{"formula": "Tl5Hg2I4Br5", "sg": "I4/mcm", "xc": "r²SCAN", "non-SOC r2SCAN band gap [eV]": 2.34}
{"formula": "potassium strontium carbonate fluoride (KSr(CO3)F)", "sg": "P-6m2", "xc": "r²SCAN", "non-SOC r2SCAN band gap [eV]": 4.72, "experimental value": "optical gap = 6.36 eV (single crystal, UV transmission cut-off wavelength)"}
{"formula": "(H3O)CF3SO3", "sg": "P21/c", "xc": "r²SCAN", "non-SOC r2SCAN band gap [eV]": 7.44}
{"formula": "AcHTe", "sg": "P-6m2", "xc": "r²SCAN", "non-SOC r2SCAN band gap [eV]": 2.52}
{"formula": "K2PbHgF6", "sg": "P4mm", "xc": "r²SCAN", "non-SOC r2SCAN band gap [eV]": 2.16}
{"formula": "IrSi3P2", "sg": "P1", "xc": "r²SCAN", "non-SOC r2SCAN band gap [eV]": 0.63}
{"formula": "Ba2Ti6O11N2", "sg": "Cm", "xc": "r²SCAN", "non-SOC r2SCAN band gap [eV]": 2.24}
{"formula": "potassium dithiomolybdate (K2MoO2S2)", "sg": "C2/c", "xc": "r²SCAN", "non-SOC r2SCAN band gap [eV]": 2.20}